{"compound": "C8H8N6O3", "space_group": "P-1, #2", "method": "r²SCAN + SOC", "valence-band spin splitting [meV]": 0.00, "spin-splitting parameter α of the valence band [eV Å]": 0.00, "magnitude of the conduction-band spin splitting [meV]": 0.00, "coefficient α of the linear-in-k spin splitting in the conduction band [eV Å]": 0.00}
{"compound": "La2 Mg1 Te5 Zn1", "space_group": "Cmc2_1, #36", "system": "Mg-on-Zn antisite defect, in the growth that favours it most", "method": "r²SCAN+rVV10 with HSE06 band edges", "E_form at the VBM (q = 0) [eV]": 0.21}
{"compound": "B1 C4 Cu1 N4", "space_group": "P-43m, #215", "system": "-2.4% biaxial strain in the (001) plane", "method": "GGA-PBEsol", "lowest zone-centre optic mode frequency (negative when imaginary) [1/cm]": 84.83, "mean high-frequency relative permittivity": 3.287, "static refractive index n(0) averaged over directions": 1.813, "Δn (n_e − n_o)": 0.050}
{"compound": "La3CuAl3", "space_group": "C2/m", "method": "r²SCAN", "plasma energy [eV]": 2.44, "rms band velocity at the Fermi level [×10⁵ m/s]": 2.91, "resistivity–mean free path product (ρλ) [×10⁻¹⁶ Ω m²]": 26.3, "minimum plasma frequency [eV]": 2.10, "maximum plasma energy ħω_p [eV]": 2.76, "ρλ along the most favorable axis [×10⁻¹⁶ Ω m²]": 22.9}
{"compound": "Ni1 P2 Zn1", "space_group": "P-3m1, #164", "method": "a learned potential, at 300 K with vibrations, on a structure that the potential relaxed and DFT didn't", "V(300 K) from an ML potential including phonons [Å³ per atom]": 14.57}
{"compound": "SrMgP3O2N5", "space_group": "P21/c", "system": "C on N's site, site 4e at 0.32 0.02 0.7", "method": "r²SCAN with HSE06 band edges", "unpaired-spin count for q = +1": 0.00, "unpaired-spin count for q = 0": 1, "unpaired-spin count for q = -1": 0.00}
{"compound": "Mn1 O3 Ti1", "space_group": "C2/m, #12", "method": "r²SCAN+U", "Néel transition temperature [K]": 12, "magnetic transition temperature (MFA) [K]": 35, "Weiss constant θ [K]": -39, "experiment": "Mn1 O3 Ti1 (I, R-3): Curie-Weiss temperature -219 K (magnetic susceptibility); Mn1 O3 Ti1 (ilmenite): Néel temperature 64 K (magnetic susceptibility)"}
{"compound": "TiSnO4", "space_group": "Cmmm", "method": "r²SCAN", "remark": "without LO-TO splitting", "highest Γ-point phonon frequency [1/cm]": 785}
{"compound": "A15 Nb3Au", "system": "+1% biaxial strain in the (110) plane", "method": "GGA-PBEsol", "lowest zone-centre optic mode frequency (negative when imaginary) [1/cm]": 79.61}
{"compound": "Li2 O6 Pu1 Sr1", "space_group": "R-3, #148", "method": "r²SCAN", "energy separation between the two lowest conduction bands [eV]": 0.97, "m_h* [m_e]": 5.2, "valence band DOS mass [m_e]": 15, "effective valence band density of states (300 K) [cm^-3]": 1.4e+21, "energy offset between the first and second valence bands [eV]": 0.02}
{"compound": "Cu2 In2 Ni1 Pd1 Zr2", "space_group": "P-4m2, #115", "system": "(001)-oriented surface, outermost layer half a plane of PdCu, subsurface ZrIn", "method": "r²SCAN", "Δz of surface Pd (positive away from the slab center) [Å]": -0.15, "Δz of surface Cu (positive away from the slab center) [Å]": -0.24}
{"compound": "Se4 Sn1 Te1", "space_group": "P2/m, #10", "system": "at 300 K", "method": "r²SCAN+rVV10", "intragranular κ_lat along the a axis (grain size 100 nm) [W/m·K]": 3.2, "lattice contribution to the thermal conductivity along b within one grain of size 100 nm [W/m·K]": 3.9, "phonon thermal conductivity in the c direction inside one 100 nm grain [W/m·K]": 0.89}
{"compound": "ZrRe2", "space_group": "P63/mmc", "method": "r²SCAN", "electron–phonon coupling constant λ": 0.96, "share of the total EPC constant due to the three lowest-frequency phonon branches [%]": 14, "superconducting transition temperature [K]": 8.9, "anisotropic superconducting transition temperature [K]": 8.8, "superconducting transition temperature from the McMillan formula [K]": 9.0, "Allen-Dynes superconducting critical temperature [K]": 9.4, "experiment": "electron–phonon coupling constant 0.7 (hexagonal MgZn2-type C14 Laves phase, ceramic, by McMillan's formula, specific heat with McMillan formula), superconducting temperature 6.46 K (from the heat capacity, on a polycrystal)"}
{"compound": "Sc3Ag4Si4", "space_group": "Immm", "method": "r²SCAN", "C11 [GPa]": 77.6, "C12 [GPa]": 90.0, "C13 [GPa]": 65.4, "C22 [GPa]": 192, "C23 [GPa]": 90.6, "C33 [GPa]": 179}
{"compound": "film of cubic RbI(110) on cubic InSb(110)", "method": "r²SCAN+rVV10 with HSE06 band edges", "band offset VBM(RbI) − VBM(InSb) [eV]": -2.05, "band offset CBM(RbI) − CBM(InSb) [eV]": 2.34}
{"compound": "I6 K1 Mn1 Sn1 Tl1", "space_group": "R3, #146", "method": "PBEsol+SOC", "hole conductivity effective mass (directional harmonic mean) [m_e]": 0.477, "maximum local spin moment [Bohr magnetons]": 4.327, "maximum absolute local orbital moment [Bohr magnetons]": 0.030}
{"compound": "F6 Li1 Pu1 V1", "space_group": "P-31c, #163", "method": "HSE", "largest unsigned sphere-projected magnetic moment among plutonium sites [Bohr magnetons]": 4.42, "largest unsigned sphere-projected magnetic moment among vanadium sites [Bohr magnetons]": 2.26}
{"compound": "gamma-PdCl2", "system": "at 300 K", "method": "r²SCAN+rVV10", "κ_ph [W/m·K]": 4.9, "isotopically pure lattice thermal conductivity [W/m·K]": 5.1, "lattice thermal conductivity at a crystallite size of 100 nm [W/m·K]": 3.8, "phononic thermal diffusivity [mm²/s]": 2.8, "C_V [MJ/(m³ K)]": 1.75, "C_v-weighted anharmonic phonon linewidth as % of frequency": 1.3}
{"compound": "CH3LiO3", "space_group": "Pna21", "method": "r²SCAN+rVV10 and r²SCAN", "electron Fröhlich coupling constant": 5.08, "electron polaron binding energy [meV]": 439, "conduction-band polaron mass [m_e]": 14, "dimensionless Fröhlich hole–phonon coupling constant": 9.30, "average energy of the polar longitudinal-optic modes [meV]": 80}
{"compound": "K2NiF4-type Ba2SnO4", "system": "+3% shear strain between [001] and [100]", "method": "DFT-LDA", "lowest zone-centre optic mode frequency (negative when imaginary) [1/cm]": 95.32}
{"compound": "Fe4 Ga1 V3", "space_group": "R-3m, #166", "method": "OFR2", "ΔH_f [eV atom⁻¹]": -0.2}
{"compound": "Fe3 Sc2 W1", "space_group": "P6_3/mmc, #194", "method": "r²SCAN", "remark": "metallic, and in good metals electrons carry most of the heat", "K/G": 2.45, "longitudinal sound velocity [km/s]": 4.87, "shear-wave speed c_s [km/s]": 2.51, "average sound velocity [km/s]": 2.81, "Θ_D [K]": 336, "minimum lattice contribution to the thermal conductivity [W/m·K]": 0.89}
{"compound": "Al1 Hf5 Mn4", "space_group": "P4/mmm, #123", "method": "r²SCAN", "ΔH_f [eV atom⁻¹]": -0.1}
{"compound": "RuPd2Pt", "space_group": "P4mm", "method": "r²SCAN", "ε′(633 nm)": -26, "ε″(633 nm)": 28}
{"compound": "As2 H1 K1 O6", "space_group": "P2_1/c, #14", "method": "r²SCAN", "electron DOS effective mass [m_e]": 0.55, "conduction band effective density of states N_c at 300 K [cm^-3]": 1e+19, "energy separation between the two lowest conduction bands [eV]": 1.21, "m_h* [m_e]": 44, "valence band DOS mass [m_e]": 22, "effective valence band density of states (300 K) [cm^-3]": 2.6e+21}
{"compound": "P4/mmm TiAlN2(001) [rock salt (100)] on Imm2 SrSi6N8(100)", "method": "r²SCAN+rVV10", "shortest interfacial contact distance [Å]": 1.76, "dipole-induced potential shift at the interface [eV]": -2.04}
{"compound": "In2 Nb1 O8 Pa1", "space_group": "Cmmm, #65", "method": "r²SCAN", "minimum Nb–O interatomic distance [Å]": 1.98, "minimum Pa–O interatomic distance [Å]": 2.10, "minimum In–O interatomic distance [Å]": 2.15}
{"compound": "S1 Se2", "space_group": "P2_1, #4", "method": "r²SCAN + SOC", "relaxation-time-normalized electrical conductivity of the undoped crystal at 900 K [×10¹⁸ per Ω m s]": 0.00077}
{"compound": "Ca2AgZn3Al4", "space_group": "P-4m2", "method": "r²SCAN", "calculated bandgap [eV]": 0.0}
{"compound": "Au2 Se4 Si1 Sr1", "space_group": "I222, #23", "method": "r²SCAN+rVV10", "mean Bader effective charge Q_B of Sr [e]": 1.58, "mean Bader effective charge Q_B of Au [e]": -0.04, "mean Bader effective charge Q_B of Si [e]": 2.13, "mean Bader effective charge Q_B of Se [e]": -0.91}
{"compound": "B2 Ga1 In1 N4", "space_group": "I-42m, #121", "method": "TASK", "electron band mass [m_e]": 0.29}
{"compound": "Eu2 La1 Rh1", "space_group": "Cmcm, #63", "method": "r²SCAN", "mean La Bader volume [Å3]": 37.0, "mean Eu Bader volume [Å3]": 29.3, "mean Rh Bader volume [Å3]": 34.8}